DFT results

Task: estimate the vdW-DF3-opt2 result for yttrium chromate(V) (space group I4₁/amd).
Answer: formation energy -2.83 eV/atom

Task: estimate the GGA-PBEsol result for Cu₃CoPt₂Ni₂ (space group Pmmm).
Answer: formation energy -0.03 eV/atom

Q: What does GGA-PBEsol give for In₂Ti₉N₈ (space group P3̄m1)?
A: The formation energy is -1.66 eV/atom.

Task: estimate the r²SCAN result for TaVWRu (space group P4mm).
Answer: formation energy -0.27 eV/atom

As measured, CdSe (P63mc) has a formation enthalpy of -140 kJ/mol, or -0.75 eV/atom (298 K, thermochemical tables).
Q: What does RPA give for wurtzite cadmium selenide (lattice parameters and atomic positions from r2SCAN+rVV10)?
A: The formation energy is -0.73 eV/atom.

Task: estimate the r²SCAN result for Ga₃Al (space group Cmmm).
Answer: formation energy 0.13 eV/atom

Q: What does r2SCAN+U give for Tm₄FeSbO₁₀ (space group Pm)?
A: The formation energy is -3.24 eV/atom.

Task: estimate the r²SCAN result for V₅Ge₂B (space group I4/mcm).
Answer: formation energy -0.50 eV/atom